Computed values

[DFT-r2SCAN] Bi2Te2S (P2_1/m): r2SCAN band gap without spin-orbit coupling = 0.42 eV; vs experimental value: Bi2Te2S (R-3m): band gap = 0.22 eV (polycrystal, from the Seebeck coefficient against temperature)
[DFT-r2SCAN] calcium palladium fluoride (CaPd2F6) (C2/c): r2SCAN band gap without spin-orbit coupling = 1.00 eV
[DFT-r2SCAN] Ac2TeSF2 (P-3m1): r2SCAN band gap without spin-orbit coupling = 1.98 eV
[DFT-r2SCAN] HfGeSe6 (C2/m): r2SCAN band gap without spin-orbit coupling = 0.36 eV
[DFT-r2SCAN] KSbTeSe (P3m1): r2SCAN band gap without spin-orbit coupling = 1.00 eV
[DFT-r2SCAN] C6H14O (C2/m): r2SCAN band gap without spin-orbit coupling = 5.70 eV
[DFT-r2SCAN] NbOI3 (niobium oxytriiodide) (C2): r2SCAN band gap without spin-orbit coupling = 1.00 eV
[DFT-r2SCAN] NiGeSe3 (C2/m): r2SCAN band gap without spin-orbit coupling = 0.80 eV
[DFT-r2SCAN] C10H16Cl4N6Pd (P-1): r2SCAN band gap without spin-orbit coupling = 1.45 eV
[DFT-r2SCAN] C32H28Br2N8O2 (P-1): r2SCAN band gap without spin-orbit coupling = 2.75 eV
[DFT-r2SCAN] rubidium yttrium molybdenum oxide (RbYMo2O8) (P-3m1): r2SCAN band gap without spin-orbit coupling = 4.48 eV
[DFT-r2SCAN] barium thorium arsenide (BaThAs2) (R-3m): r2SCAN band gap without spin-orbit coupling = 0.58 eV
[DFT-r2SCAN] NaIn(BF4)2 (P-3): r2SCAN band gap without spin-orbit coupling = 5.26 eV
[DFT-r2SCAN] PIO4 (C2/c): r2SCAN band gap without spin-orbit coupling = 3.05 eV
[DFT-r2SCAN] BaSe2F10 (C2/c): r2SCAN band gap without spin-orbit coupling = 5.29 eV
[DFT-r2SCAN] C8H2Br4S2 (C2/c): r2SCAN band gap without spin-orbit coupling = 2.64 eV
[DFT-r2SCAN] C12H14O2 (P-1): r2SCAN band gap without spin-orbit coupling = 4.64 eV
[DFT-r2SCAN] C2H9N9O (P-1): r2SCAN band gap without spin-orbit coupling = 4.47 eV
[DFT-r2SCAN] Rb2PdWS4 (Fddd): r2SCAN band gap without spin-orbit coupling = 1.09 eV
[DFT-r2SCAN] CaCuScTeS2 (Cmcm): r2SCAN band gap without spin-orbit coupling = 0.34 eV
[DFT-r2SCAN] MgHPO3·6H2O (R3): r2SCAN band gap without spin-orbit coupling = 6.36 eV
[DFT-r2SCAN] C14H4N2O8Pb2 (C2/c): r2SCAN band gap without spin-orbit coupling = 2.28 eV
[DFT-r2SCAN] palladium gallium iodide (PdGa2I8) (C2/m): r2SCAN band gap without spin-orbit coupling = 1.25 eV
[DFT-r2SCAN] Ba3Sc2(PO4)4 (P2_1/c): r2SCAN band gap without spin-orbit coupling = 5.46 eV